First-principles data

We ran r²SCAN+rVV10 on GeBi2STe3 (R3m) and found that its density ρ is 7.033 g/cm3, its avg. NN distance rNN is 2.952 Å, its cell length a is 4.223 Å, its length of lattice vector c is 41.53 Å and its avg. NN distance at the Bi site (6 neighbors) is 3.015 Å.
When SnZrHf2Se8 (P3m1) is calculated with HISS+SOC, the calculated smallest valence-to-conduction band gap at the same k-point is 1.924 eV.
We ran DD-r²SCANH with spin-orbit coupling on TaNaS2 (P-6m2) and found that its lowest direct band-to-band transition energy minus band gap in DD-r2SCANH is 0.83 eV.
When 4H-SnS2 (P63mc) is calculated with r²SCAN+D3(BJ), the minimum optical phonon frequency ω_min at the Γ point (imaginary modes negative) is 26.33 cm^-1, the lattice thermal conductivity at 300 K, averaged over x, y and z is 11.05 W/m-K, the κL perpendicular to c at 300 K is 15.64 W/m-K, the κph ∥ c at 300 K is 1.875 W/m-K and the lattice thermal conductivity (κxx + κyy + κzz)/3 at 300 K with one isotope per element is 11.31 W/m-K. As measured, SnS2 (P-3m1) has a thermal conductivity of 3.45 W/(m K) (nanostructure, 16 nm, in the basal plane, 295 K, microfabricated thermoelectric measurement platform).
When Ir8Ni8Sc6Si7 (Fm-3m) is calculated with r2SCAN, the mean atomic volume is 14 Å3/atom.
We ran r2SCAN on SrGa4S7 (Pmn21) and found that its bulk modulus B is 22.3 GPa.
When Hg3SiTe2F6 (C2/m) is calculated with r²SCAN+rVV10 shifted to the HSE06 gap, the refractive index at 589 nm in a direction 19° from the a axis is 2.33, the refractive index at 589 nm for light polarized along b is 2.60 and the refractive index at 29° from [001] at a wavelength of 589 nm is 2.69.
We ran HSE06 on 8H-SiC (-1.5% [1-100] uniaxial strain) and found that its calculated smallest valence-to-conduction band gap at the same k-point is 3.840 eV. Experiment gives unstrained SiC (3C, F-43m) a smallest direct gap of 6.0 eV (298 K).